Calculated properties

DFT-r2SCAN gives Ni4ZrHf2Ge2Si2 (space group Immm) an energy above hull of 0.0 meV/atom, a cohesive energy of 5.76 eV/atom, a states at Fermi level of 0.18 per eV per atom, an unenhanced Sommerfeld coefficient of 4.6 mJ/(mol K²), a density of 9.33 g/cm³ and a formation energy with spin-orbit coupling of -0.841 eV/atom.
DFT-r2SCAN gives Ag2AuZn (space group I4/mmm) an energy above hull of 11 meV/atom, a cohesive energy of 2.77 eV/atom, a states at Fermi level of 0.28 per eV per atom, an unenhanced Sommerfeld coefficient of 2.60 mJ/(mol K²), a density of 12.06 g/cm³ and a formation energy with spin-orbit coupling of -0.119 eV/atom.
r2SCAN+rVV10 predicts that SnLa2Sb (space group Cmcm) has an energy above hull of 14 meV/atom, a cohesive energy of 4.90 eV/atom, a states at Fermi level of 0.50 per eV per atom, an unenhanced Sommerfeld coefficient of 4.68 mJ/(mol K²), a density of 6.42 g/cm³ and a formation energy with spin-orbit coupling of -1.222 eV/atom.
DFT-r2SCAN gives RhRuSr2Si2 (space group P-4m2) an energy above hull of 0.0 meV/atom, a cohesive energy of 4.87 eV/atom, a states at Fermi level of 0.41 per eV per atom, an unenhanced Sommerfeld coefficient of 5.76 mJ/(mol K²) and a density of 4.85 g/cm³.
DFT-r2SCAN gives Pd4LaTe2 (space group P4_2/mnm) an energy above hull of 0.0 meV/atom, a cohesive energy of 4.36 eV/atom, a states at Fermi level of 0.55 per eV per atom, an unenhanced Sommerfeld coefficient of 9.10 mJ/(mol K²), a density of 9.59 g/cm³ and a formation energy with spin-orbit coupling of -0.795 eV/atom.
PBEsol+DMFT gives Sc2FeCo3 (space group R-3m) (+1.6% biaxial strain in the (0001) plane) an electronic heat capacity coefficient γ of 52.254 mJ/(mol K²).
PBEsol+DMFT predicts that Nb2Co4AlGa (space group P4/nmm) (2 + 2 superlattice) has an electronic heat capacity coefficient γ of 51.168 mJ/(mol K²).
DFT-r2SCAN gives Sc6AlSnC2 (space group Fm-3m) a mean linear thermal expansion coefficient at 300 K of 7.618 10⁻⁶/K, a mean Grüneisen parameter at 300 K of 1.258, a heat capacity at constant pressure at 300 K of 217.5 J/(mol K) and an entropy at 298.15 K of 241.1 J/(mol K).
DFT-r2SCAN gives BiSr2F2 (space group I4/mmm) an energy above hull of 0.0 meV/atom, a cohesive energy of 4.49 eV/atom, a states at Fermi level of 0.14 per eV per atom, an unenhanced Sommerfeld coefficient of 1.65 mJ/(mol K²), a density of 5.89 g/cm³ and a formation energy with spin-orbit coupling of -2.964 eV/atom.
DFT-PBEsol gives iron monosilicide (FeSi) (space group Pm-3m) a mean linear thermal expansion coefficient at 300 K of 9.012 10⁻⁶/K, a mean Grüneisen parameter at 300 K of 2.050, a heat capacity at constant pressure at 300 K of 42.88 J/(mol K) and an entropy at 298.15 K of 38.86 J/(mol K). In experiments on FeSi (P213), the linear thermal expansion coefficient is 12.7 10⁻⁶/K (293 to 1343 K), the heat capacity is 11.4 cal/(mol K) (298 K) and the standard entropy is 44.7 J/(mol K) (298.15 K).
PBEsol+DMFT gives V7Ge (space group Pm-3) an electronic heat capacity coefficient γ of 27.024 mJ/(mol K²).
PBEsol+DMFT gives TiSc3O (space group Pm-3m) (remark: not the ground state) an electronic heat capacity coefficient γ of 32.835 mJ/(mol K²).
r2SCAN+rVV10 gives amorphous Al0.6Zn0.27P0.13Ox (remark: a learned potential made the glass) a vibrational entropy at 300 K of 1.91 k_B per atom and a zero-point energy of 87.3 meV/atom.
r2SCAN+rVV10 predicts that tantalum trisulphide (TaS3) (space group C2/m) has an isochoric heat capacity (50 K) of 15.6 J/(mol K), an isochoric heat capacity (100 K) of 42.0 J/(mol K), an isochoric heat capacity (200 K) of 74.8 J/(mol K), an isochoric heat capacity (298 K) of 86.8 J/(mol K), an isochoric heat capacity (600 K) of 96.4 J/(mol K) and an isochoric heat capacity (1000 K) of 98.4 J/(mol K).
PBEsol+DMFT gives Ti2Si2MoC5 (space group P3m1) an electronic heat capacity coefficient γ of 6.83 mJ/(mol K²).
r2SCAN, harmonic gives rock salt magnesium monoxide (MgO) a ratio of the lowest phonon gap's upper edge to its lower (1 if there is no gap) by r2SCAN of 1, a zero-point energy by r2SCAN of 74.8 meV per atom, a vibrational entropy at 298 K by r2SCAN of 26.8 J/(mol K) and a harmonic heat capacity per volume at 298 K by r2SCAN of 3.27 MJ/(m³·K). When it is measured, the standard entropy is 6.67 cal/(mol K) (298.15 K).
r2SCAN+U+rVV10 predicts that VInF2 (space group R-3m) has an energy above hull of 211 meV/atom, a states at Fermi level of 0.16 per eV per atom, an unenhanced Sommerfeld coefficient of 1.56 mJ/(mol K²) and a density of 4.59 g/cm³.
PBEsol+DMFT predicts that the (10-10) surface of Co3Ni (space group P63/mmc) (8.5 Å film) has an electronic heat capacity coefficient γ of 90.52 mJ/(mol K²).
DFT-r2SCAN gives In5CoLa (space group P4/mmm) an energy above hull of 16 meV/atom, a cohesive energy of 3.28 eV/atom, a states at Fermi level of 0.44 per eV per atom, an unenhanced Sommerfeld coefficient of 7.21 mJ/(mol K²) and a density of 7.77 g/cm³.
r2SCAN+rVV10 predicts that Ce3LiRb4S8 (space group R-3m) has an energy above hull of 29 meV/atom, a cohesive energy of 4.53 eV/atom, a states at Fermi level of 0.91 per eV per atom, an unenhanced Sommerfeld coefficient of 34.4 mJ/(mol K²) and a density of 3.82 g/cm³.
DFT-r2SCAN predicts that YMg5Ir (space group Cmcm) has an energy above hull of 3 meV/atom, a cohesive energy of 3.13 eV/atom, a states at Fermi level of 0.37 per eV per atom, an unenhanced Sommerfeld coefficient of 6.09 mJ/(mol K²), a density of 4.39 g/cm³ and a formation energy with spin-orbit coupling of -0.298 eV/atom.
DFT-r2SCAN gives MoVB (space group Pnma) an energy above hull of 51 meV/atom, a cohesive energy of 6.06 eV/atom, a states at Fermi level of 0.33 per eV per atom, an unenhanced Sommerfeld coefficient of 2.34 mJ/(mol K²) and a density of 7.79 g/cm³.
PBEsol+DMFT predicts that PdFe4Hf (space group F-43m) has an electronic heat capacity coefficient γ of 181.68 mJ/(mol K²).
r2SCAN+rVV10 gives amorphous CH (atomic ratio C:H = 84:16, density 2.822 g/cm³) (remark: a learned potential made the glass; the glass is under strong stress) a vibrational entropy at 300 K of 0.425 k_B per atom and a zero-point energy of 198 meV/atom.
r2SCAN+rVV10 predicts that Pb6Sb2AsI3 (space group C2/m) has an energy above hull of 3 meV/atom, a cohesive energy of 2.98 eV/atom, a states at Fermi level of 0.007 per eV per atom, an unenhanced Sommerfeld coefficient of 0.19 mJ/(mol K²), a density of 7.77 g/cm³ and a formation energy with spin-orbit coupling of -0.276 eV/atom.
DFT-r2SCAN gives UNa4O5 (space group I4/m) an isochoric heat capacity (50 K) of 31 J/(mol K), an isochoric heat capacity (100 K) of 94 J/(mol K), an isochoric heat capacity (200 K) of 175 J/(mol K), an isochoric heat capacity (298 K) of 208 J/(mol K), an isochoric heat capacity (600 K) of 238 J/(mol K) and an isochoric heat capacity (1000 K) of 245 J/(mol K). As measured, UNa4O5 (I4/m) has a heat capacity of 220.6 J/(mol K) (polycrystal, 298.15 K, relaxation calorimetry).
DFT-r2SCAN gives Mg8Ga2Si (space group C2/m) an energy above hull of 72 meV/atom, a cohesive energy of 2.26 eV/atom, a states at Fermi level of 0.27 per eV per atom, an unenhanced Sommerfeld coefficient of 7.0 mJ/(mol K²) and a density of 2.70 g/cm³.
DFT-r2SCAN predicts that HfPu3Na4S8 (space group R-3m) has an energy above hull of 18 meV/atom, a cohesive energy of 4.62 eV/atom, a states at Fermi level of 0.50 per eV per atom, an unenhanced Sommerfeld coefficient of 19.0 mJ/(mol K²), a density of 5.71 g/cm³ and a formation energy with spin-orbit coupling of -1.847 eV/atom.
PBEsol+DMFT predicts that the (001) surface of Ta2Mo2C3 (space group C2/m) (5.2 Å film) has an electronic heat capacity coefficient γ of 10.633 mJ/(mol K²).
a learned potential, harmonic, at constant volume, without any electrons' part, on a structure that the potential relaxed and DFT didn't gives TiSc3B8 (space group P6/mmm) (element: Ti) a harmonic heat capacity at 298 K by a learned potential of 186 J/(mol K).
r2SCAN+rVV10 predicts that InAgP2Se6 (space group P-31c) has a vibrational entropy (50 K) of 69 J/(mol K), a vibrational entropy (100 K) of 161 J/(mol K), a vibrational entropy (200 K) of 293 J/(mol K), a vibrational entropy (298 K) of 381 J/(mol K), a vibrational entropy (600 K) of 548 J/(mol K) and a vibrational entropy (1000 K) of 673 J/(mol K).
DFT-r2SCAN gives MnTiSi (space group Pnma) an energy above hull of 13 meV/atom, a cohesive energy of 4.85 eV/atom, a states at Fermi level of 0.21 per eV per atom, an unenhanced Sommerfeld coefficient of 1.50 mJ/(mol K²) and a density of 5.12 g/cm³.